Calculated properties

DFT (r2SCAN) gives rhombohedral DyOPZn (space group R-3m, no. 166) a mean vibrational wavenumber of the Dy sublattice of 128 cm^-1, a mean vibrational wavenumber of the Zn sublattice of 148 cm^-1, a mean vibrational wavenumber of the P sublattice of 289 cm^-1 and a mean vibrational wavenumber of the O sublattice of 396 cm^-1.
r²SCAN+U predicts that monoclinic F8Pu2Tl (space group C2/m, no. 12) has a m(Pu) of 4.03 μB.
DFT (r2SCAN) predicts that monoclinic Cu10S13Te4 (space group Cm, no. 8) has a bulk-to-shear modulus ratio of 2.00, a speed of sound (longitudinal) of 3.94 km s⁻¹, a vt of 2.16 km s⁻¹, a mean sound velocity vm of 2.41 km s⁻¹, a ΘD of 263 K and a κ_min of 0.62 W m-1 K-1.
HSE06 + spin-orbit coupling gives electrons as charge carriers in rhombohedral MgTe (space group R3m, no. 160) a (S²σ/τ)_max at T = 600 K of 39 ×10¹⁰ W/(m K² s) and a (S²σ/τ)_max at T = 900 K of 73 ×10¹⁰ W/(m K² s).
r²SCAN+rVV10 predicts that tetragonal GeS (space group P4/nmm, no. 129) has a mean atomic volume of 20.7 A^3/atom. When GeS (Pnma) is measured, the volume is 20.48 Å³/atom (diffraction).
DFT (r2SCAN) predicts that TiV4 (space group P42/mnm) has a N_3d(EF) of Ti in states/(eV·Ti atom) of 0.98 and a N_3d(EF) of V in states/(eV·V atom) of 0.89.
DFT (r2SCAN) gives trigonal CaF6MgZn (space group P-31c, no. 163) (300 K) an a-axis phonon thermal conductivity κph of 5.9 W m-1 K-1, a lattice thermal conductivity along the b axis of 5.9 W m-1 K-1 and a c-axis lattice thermal conductivity of 4.3 W m-1 K-1.
DFT (r2SCAN) gives Zr2FeCo (space group P4/mmm) a N_4d(EF) of Zr in states/(eV·Zr atom) of 0.43, a N_3d(EF) of Fe in states/(eV·Fe atom) of 0.47 and a N_3d(EF) of Co in states/(eV·Co atom) of 0.21.
optB88-vdW gives orthorhombic Cu5Ta (space group Cmmm, no. 65) a density of states N(E) averaged over approximately EF ± 0.2 eV of 0.615 states/eV per atom.
r²SCAN+rVV10 gives BaAsS2 (space group P21/c) an elastic modulus c11 of 74.1 GPa, an elastic modulus c12 of 28.7 GPa, an elastic modulus c13 of 24.7 GPa, an elastic modulus c22 of 49.9 GPa, an elastic modulus c23 of 21.2 GPa and an elastic modulus c33 of 43.6 GPa.
r²SCAN shifted to the HSE06 gap gives orthorhombic AlH8KN4 (space group C2221, no. 20) a n (E ∥ a, λ = 589 nm) of 1.56, a refractive index nb at 589 nm of 1.59 and a refractive index at 589 nm for light polarized along c of 1.59.
r²SCAN + spin-orbit coupling gives trigonal MoSe2Te6W3 (space group P3m1, no. 156) (remark: The undoped crystal's own electrons and holes change the coefficient by 10 μV/K or more up to 10¹⁹ per cm³ at 300 K, up to 10¹⁹ at 600 K and up to 10²⁰ at 900 K, and the second set's often at heavier doping and lower temperature too. Those values, of which some even have their sign reversed, hang on the gap, and on giving electrons and holes the same relaxation time. r2SCAN usually makes a gap too narrow. HSE06 gives these bands a gap of 0.30 eV) an intrinsic thermopower at room temperature of -40 μV K⁻¹, an intrinsic thermopower at 600 K of -44 μV K⁻¹ and an intrinsic thermopower at 900 K of -50 μV K⁻¹.